* Li3Zn2SbO6 in C2/m, monoclinic, N_O defect, site 8j at 0.23 0.34 0.74, in the growth that favours it most: r²SCAN with HSE06 band edges E_f(q = 0, EF = E_VBM) 3.18 eV, E_f(q = -1, EF = E_VBM) 5.16 eV
* iridium(001) coating on gallium oxide (010) (β-gallia structure): r²SCAN+rVV10 (remark: this method failed a lab check: a work of adhesion's change between two substrates) reversible work per unit area to separate the interface into two free surfaces 2.48 J/m2, adhesion work (no more than twice the surface energy of the metal) 2.48 J/m2, equilibrium wetting angle θeq 108 deg
* La2AgGa2 in C2/m, neutral Ga-on-Ag antisite, 30-atom cell: DFT-PBEsol density of states within about 0.4 eV of the Fermi energy 0.834 states/eV per atom
* Co3Mn7O11 in P21: r²SCAN+U shear modulus μ 31 GPa, E 87 GPa
* BaCu2(PO4)2·H2O in P2_12_12_1, orthorhombic: DFT-HSE06 maximum absolute site-projected moment within Cu spheres 0.77 μB
* Y4Au3Li in P4/mmm, tetragonal, -1.2% biaxial strain in the (001) plane: DFT (LDA) density of states within about 0.2 eV of the Fermi energy 0.723 states/eV per atom, energy relative to the unstrained structure 2.364 meV/atom, average in-plane stress (σxx + σyy)/2 (tensile > 0) -1.446 GPa
* Zr3NiCu2 in Cmmm, orthorhombic: DFT-r2SCAN Zr 4d PDOS at EF (states/eV/Zr atom) 1.15, Ni 3d PDOS at EF (states/eV/Ni atom) 0.61, Cu 3d PDOS at EF (states/eV/Cu atom) 0.18
* RuPdPt2 in P4/mmm, tetragonal: DFT-r2SCAN imaginary part of the interband dielectric function at 0.5 eV 185, imaginary part of the interband dielectric function at 0.75 eV 132, imaginary part of the interband dielectric function at 1 eV 92, imaginary part of the interband dielectric function at 1.25 eV 61, imaginary part of the interband dielectric function at 1.5 eV 40, imaginary part of the interband dielectric function at 2 eV 26
* ScMn4P2 in P42/mnm: DFT-r2SCAN R(450 nm) 48 %, R(550 nm) 51 %, R(633 nm) 51 %, R(650 nm) 51 %
* NaCl-type TmS: DFT-r2SCAN L* 92, color coordinate a* -4, CIELAB yellow-blue coordinate b* 23, C* 24
* Sm2Zn17 in R-3m: DFT-r2SCAN plasma energy ħω_p 4.30 eV, rms band velocity at the Fermi level 7.48 ×10⁵ m/s, product of electrical resistivity ρ and carrier mean free path λ 20.5 ×10⁻¹⁶ Ω m², minimum unscreened plasma frequency 4.23 eV, max. plasma freq. 4.44 eV, product of bulk resistivity and mean free path (ρ0λ) along the optimal axis 19.8 ×10⁻¹⁶ Ω m²
* P8SeS3 in Cm, monoclinic: r²SCAN+D3(BJ) electron band mass 0.27 m_e
* BaSn6 in Cmcm, orthorhombic: DFT-r2SCAN volume 34.3 A^3/atom
* LaCuSiTe4 in P4/nbm, tetragonal: r²SCAN+rVV10 E_form -0.68 eV atom⁻¹
* MnSb2S4 in P-1, triclinic, Se_S defect (site 4 of 4), 1 in 16: v2-sregTM (remark: not the ground state) theoretical maximum gap around the Fermi energy 0.761 eV, theoretical occupied-unoccupied gap 0.761 eV [expt.: undoped MnSb2S4 (phase not stated): band gap 1.0 eV (600 to 750 K, thermal gap, electrical conductivity)]
* RbSbF6 (01-12) surface in R-3, rhombohedral, outermost layer F, subsurface F, from the bulk band edges: DFT-HSE06 surface ionization potential (IP) 11.39 eV
* Ti2PdSi2 in C2/m, monoclinic: DFT-r2SCAN imaginary part of the interband dielectric function at 3 eV 13, imaginary part of the interband dielectric function at 5 eV 10
* AcLuO2Se in C2/m, monoclinic: DFT-HSE06 theoretical Eg 2.83 eV
* MgIrAl2 in Cmcm, orthorhombic: DFT-r2SCAN E_form -0.63 eV atom⁻¹
* CaMgSe2 in Cmcm, orthorhombic, on the lattice of CaMgS2: DFT-HSE06 theoretical minimum direct band gap 3.284 eV
* Fe3Pt2 in I4/mmm, tetragonal: DFT-r2SCAN average partial charge on iron by Bader partitioning 0.53 e, average partial charge on platinum by Bader partitioning -0.79 e
* Mg2LuSbO6 in R3, rhombohedral, on the lattice of Mg2ScSbO6: DFT-HSE06 theoretical Eg 5.55 eV
* a-Nb28.57O71.43, F_O defect: DFT-HSE06 (remark: this method missed its lab check; a learned potential made the glass) σ of the vertical level E − EV over sites, q = 0 → +1 0.46 eV
* CaZn2As2 in P-3m1, trigonal: DFT-r2SCAN Pugh's ratio B/G 1.59, longitudinal sound velocity 4.84 km/s, transverse wave speed cT 2.83 km/s, Debye velocity 3.14 km/s, Debye characteristic temperature 340 K, lower limit of lattice thermal conductivity 0.77 W/m-K
* hexagonal Gd2O3 in P-3m1, +3.6% shear strain between [11-20] and [1-100]: PBEsol+SOC theoretical Eg 2.87 eV [expt.: unstrained Gd2O3 (Ia-3): band gap 5.4 eV (at an unstated temperature)]
* Ge3Te4 in R-3m, rhombohedral: Eliashberg theory (on r²SCAN's linear response, with PBEsol's spin-orbit correction) Sommerfeld coefficient γ (r2SCAN, SOC-corrected where applicable) 21.71 mJ/(mol K²), superconducting transition temperature from anisotropic Eliashberg theory in r2SCAN, including any correction for spin-orbit coupling 5.6 K, λ 1.01, isotropic Migdal–Eliashberg critical temperature 5.2 K, superconducting gap variation across the Fermi surface (r2SCAN, SOC-corrected where applicable) 23 %, clean-limit λL (r2SCAN, SOC-corrected where applicable) 73 nm [expt.: Ge3Te4 (phase not stated): superconducting temperature 1.8 K]
* Zn2Ga6Al in R3: DFT-r2SCAN density of states at the Fermi level 0.35 per eV per atom
* AgAuH2F8 in C2/m: r²SCAN+rVV10 volume 12.3 A^3/atom
* Rb2VTe3 in P-1: r²SCAN+rVV10 shortest V–Te distance 2.49 Å, shortest Rb–Te distance 3.59 Å
* Sc2Ni2Al in C2/c: DFT-r2SCAN unscreened Drude plasma frequency ħω_p 3.30 eV, lowest principal unscreened plasma frequency 2.49 eV, lowest plasmon excitation energy 13.98 eV, plasmonic quality factor −ε1/ε2 at 633 nm 0.19, αs (opaque sample) 40 %, daylight transmittance of a 10 nm film 28 %
* NASICON-type NaSn2(PO4)3 in R-3, rhombohedral, valence-band holes: r²SCAN+SOC (remark: The holes are so heavy that they may hop rather than move in bands, which the calculation assumes) 900 K Seebeck coefficient when doped to 1e+18 carriers per cubic centimeter 859 uV/K, 900 K Seebeck coefficient when doped to 1e+19 carriers per cubic centimeter 660 uV/K, 900 K Seebeck coefficient when doped to 1e+20 carriers per cubic centimeter 462 uV/K, 900 K Seebeck coefficient when doped to 1e+21 carriers per cubic centimeter 265 uV/K
* Y2SiSe in P4/mmm, on the lattice of Sc2SiSe: DFT-r2SCAN density of states within about 0.2 eV of the Fermi energy 0.174 states/eV per atom, average Fermi velocity 6.400 10⁵ m/s, unscreened plasma energy averaged over polarisation directions 3.478 eV, intraband plasma frequency ωp (E ∥ ab) 3.391 eV, ħω_p,c 3.648 eV, orientationally averaged ρλ figure of merit 29.57 10⁻¹⁶ Ω m²